antifluorite Be2C, uniaxial [111] strain of +0.8% / optB86b-vdW / calculated band gap 1.23 eV
LiMoF4 (P2/c) / HSE06 / calculated band gap 4.33 eV
monoclinic NaSbS2 (C2/c) / HSE06 / calculated band gap 1.38 eV; vs measured: optical gap = 1.73 eV (at room temperature, by diffuse reflectance, on a powder)
CsMgF3 (P63/mmc) / HSE06 / calculated band gap 8.95 eV
SnSi5 (I-4m2) / B3LYP / calculated band gap 1.57 eV
Cs4MoO5 (C2) / r²SCAN / calculated band gap 3.46 eV
SrZnOS (Cmcm) / LDA / calculated band gap 2.24 eV
Cu2WSe4 (I-42m) / HSE06+D3 / calculated band gap 1.85 eV
Hg2P3Cl (C2/c) / HSE06 / calculated band gap 1.73 eV
BaCuF4 (Cmc2_1) / revPBE / calculated band gap 0.00 eV
layered LiRhO2 / HSE06 / calculated band gap 3.36 eV
delafossite LuAgO2 (R-3m) / r2SCAN+rVV10 / calculated band gap 2.46 eV